1. B₃N₂P [I4̄m2, tetragonal], under 5 GPa pressure: r²SCAN V/N 7.5 Å³ per atom
2. Ba2ZnSeO6 [Fm-3m], -1.2% biaxial strain in the (001) plane: GGA-PBEsol V/N 12.4 Å³ per atom
3. PbSnTe₂ [P4/mmm, tetragonal], biaxial ε_∥ = -0.75%, (001) plane: MS-PBEl V/N 32.7 Å³ per atom
4. Ba₂NbN₃ [Cmce, orthorhombic]: r²SCAN V/N 20.3 Å³ per atom
5. Ga₂Al₃As₅ [Cm, monoclinic]: HSE03 V/N 23.0 Å³ per atom
6. TiTaNbRh [F4̄3m, cubic]: r²SCAN V/N 16.1 Å³ per atom
7. Fr₂S₂O₇ [P1̄, triclinic]: r²SCAN V/N 20.4 Å³ per atom
8. ZrV₄W [F4̄3m, cubic]: r²SCAN V/N 15.2 Å³ per atom
9. NaSn(BF₄)F₂ [P1, triclinic]: r²SCAN V/N 13.7 Å³ per atom
10. Pt5Si3 [Pbam]: GGA-PBEsol V/N 14.9 Å³ per atom
11. Ta4V3CrFe4 [P2/m]: PET-OMat-S (machine-learned potential) V/N 13.8 Å³ per atom
12. SnS₂ (tin(IV) sulfide) [Fm3̄m, cubic]: r²SCAN V/N 22.2 Å³ per atom
13. AgInAs2O7 [C2/c]: r²SCAN V/N 13.6 Å³ per atom
14. CuGe₂As₃ [Imm2, orthorhombic]: r²SCAN V/N 22.0 Å³ per atom
15. Pb2Te3 [C2/c]: r²SCAN+rVV10 V/N 34.2 Å³ per atom
16. IrPtZnGa [Pmmm, orthorhombic]: r²SCAN V/N 14.0 Å³ per atom
17. IrGeP [Pmn2₁, orthorhombic]: r²SCAN V/N 15.9 Å³ per atom
18. Rh7Sn3 [C2/m], +3% uniaxial strain along [010]: MACE-MPA-0 (machine-learned potential) V/N 15.9 Å³ per atom
19. wurtzite beryllium telluride [P6₃mc, hexagonal]: HSE V/N 22.3 Å³ per atom
20. Ti₄Al₂N [P3̄m1, trigonal]: SCAN V/N 14.8 Å³ per atom
21. Mg₂Zn₂Se₃Te [Cm, monoclinic]: PET-OMAD-S (machine-learned potential) V/N 25.7 Å³ per atom
22. fluorite-type platinum dialuminide, uniaxially strained by -2.4% along [111]: HSE V/N 17.0 Å³ per atom [expt.: unstrained PtAl2 (Fm-3m): volume 17.20 Å³/atom (diffraction)]
23. Ba₃CeSe₇ [Imm2, orthorhombic]: r²SCAN+rVV10 V/N 30.9 Å³ per atom
24. Sr₂CoTaO₆ [Fm3̄m, cubic]: r²SCAN+U V/N 11.7 Å³ per atom
25. NiScRhO₅ [Cc, monoclinic]: r²SCAN+U V/N 11.0 Å³ per atom
26. Ti5Ru [Cmmm]: r²SCAN V/N 16.3 Å³ per atom
27. GaAlSb₂ [I4̄2d, tetragonal]: r²SCAN+rVV10 V/N 28.8 Å³ per atom
28. CaZr(AsO4)2 [I-4m2]: r²SCAN V/N 12.4 Å³ per atom
29. La₆BiAs₃Te₂ [C2/m, monoclinic]: r²SCAN+rVV10 V/N 31.9 Å³ per atom
30. TeO₃ (tellurium trioxide) [P6₃22, hexagonal]: optB88-vdW V/N 11.4 Å³ per atom [expt.: TeO3 (R-3c): volume 11.35 Å³/atom (diffraction)]
31. Au₃IrOF₄ [P1̄, triclinic]: r²SCAN V/N 15.2 Å³ per atom
32. HfAgGe [I4/mmm, tetragonal]: r²SCAN V/N 18.1 Å³ per atom